First-principles data

Crystal; Symmetry; Case; Functional; Remark; Result; expt.
VAs2O7; P2_1; -; r2SCAN+U shifted to the HSE06 gap; -; "photon energy at which the direct absorption coefficient reaches 1 μm⁻¹ 3.14 eV; theoretical blueshift of the absorption onset from the bandgap 0.05 eV; photon energy at which the direct absorption coefficient reaches 10 μm⁻¹ 4.58 eV; direct optical absorption coefficient α at λ = 589 nm 0.00 per μm; η_max of an ideal 0.5 μm thick solar cell (direct transitions only) 1.9 %"; -
W2Rh9Cu; P4/mmm; -; r²SCAN; -; N(E_F) 0.60 per eV per atom; -
Mg2Cd5STe6; Cm; neutral missing cadmium atom (site 5 of 5), 28 atoms per supercell, pure elements as reference; HSE06; doubtful: it includes the strain energy of another functional's geometry; defect formation enthalpy ΔH_f 3.7 eV; -
layered hexagonal MgMoN2; -; uniaxial strain ∥ [0001]: +2%; r²SCAN; -; mean atomic volume 10 Å^3/atom; unstrained MgMoN2 (P63/mmc): volume 9.68 Å³/atom (298 K, diffraction)
low-temperature La2WO6; -; chlorine-on-oxygen substitution, 4a (0.03, 0.94, 0.07), allowed μ_i giving the lowest defect ΔH_f; r2SCAN with HSE06 band edges; further charges may be stable; E_f(q = +1, E_F = E_VBM) -1.66 eV; -
ScCuP2; P4/nmm; -; r²SCAN; -; "wavelength of the dip in reflectivity 550 nm; dip reflectance 45 %"; -
KCuUSe3; Cmcm; -; r2SCAN+rVV10; the magnetic order is undecided; "largest atomic magnetic moment 2.01 μB; μ_0M 0.15 T"; -
Tl3UGe2Se6; C2/m; -; r2SCAN+rVV10; -; CBM effective mass 2.80 m_0; -